DFT results

| compound | space group | method | spin magnetic moment μS on the manganese atom [μ_B] | measured |
|---|---|---|---|---|
| Cs2KMnF6 | Fm-3m | HSE06+D3 | 3.29 | - |
| BaMn2Sb2 | I4/mmm, tetragonal | LAK | 4.27 | ordered moment = 3.83 μB (for Mn, at 6 K, by neutron diffraction, on a single crystal) |
| ScMn2 Laves phase | - | r²SCAN0 | 4.44 | - |